Calculated properties

At the r2SCAN level, calcium molybdenum oxide (I41/amd) shows an average volume per atom of 15 A^3/atom. As measured, CaMoO4 (I41/a) has a volume of 12.99 Å³/atom (298 K, diffraction).
According to HSE06+D3, scandium oxide chloride (Pmmn) has a calculated band gap of 6.0 eV.
According to PBEsol, a sheet of SnBiSbTe4 (+1.5% biaxial strain in its plane) has a mean NN distance of 3.074 Å, a geometric thickness (center to center of the outermost atoms) of 10.92 Å, a shortest Bi–X distance (X in the first shell) of 3.049 Å and a longest Bi bond length in the first coordination shell of 3.247 Å.
At the r²SCAN+rVV10 level, AcBiI (Cmcm) shows a calculated density of 7.99 g/cm3, an energy relative to the most stable decomposition products of 29 meV per atom, an atomization energy per atom of 3.98 eV atom⁻¹ and a total density of states (TDOS) at E_F of 0.12 per eV per atom.
At the PBEsol level, zinc blende cadmium(II) telluride (F-43m) (+0.5% biaxial strain in the (001) plane) shows a strain energy of 0.131 meV per atom and an average in-plane stress (σ_xx + σ_yy)/2 (tensile > 0) of 0.200 GPa.
At the PBE level, hafnium carbodiimide (Pn-3m) shows a net spin moment of 0.0 μB/atom.
At the r²SCAN+rVV10 level, Tl2Au2ThTe4 (C2/m) shows a net spin moment of 0.0 μB/atom.
According to LDA (VWN), TlPbI3 (Pm-3m) has an effective mass of electrons of 0.14 m₀.
At the PBEsol level, CaSeO4 (I41/a) (remark: doubtful; without LO-TO splitting) shows a highest-frequency Γ mode without LO–TO splitting of 831 cm^-1.
At the perturbation theory (r²SCAN) level, Th3As4 (I-43d) (temperature: 600, bands: hse06, carriers: holes, doping: 19) shows an ε_∞ (AMSET input) of 19.9.
At the r²SCAN+U level, betaII-lithium cobalt orthosilicate shows an average volume per atom of 10 A^3/atom.
At the r²SCAN+rVV10, from the optical spectrum level, AgTeSe (P-3m1) shows an intraband plasma energy ħω_p of 5.10 eV.
At the PBE+D3(BJ) level, a 2D slab of ordered SnS1.5Se0.5 (Cm) (1 layer) shows a cleavage energy E_cl of 0.3 J/m².
At the r²SCAN+rVV10 level, Ba3Pb5S8 (Pmm2) shows a calculated band gap of 1.8 eV.
At the r2SCAN level, SrPbO2 (R-3m) shows a calculated density of 7.77 g/cm3, an energy relative to the most stable decomposition products of 103 meV per atom and an atomization energy per atom of 4.58 eV atom⁻¹.
According to r2SCAN, TiP-type HfAs(11-20) surface (5.6 Å film) has an average DOS within approximately ±0.2 eV of the Fermi level of 0.394 states/eV per atom.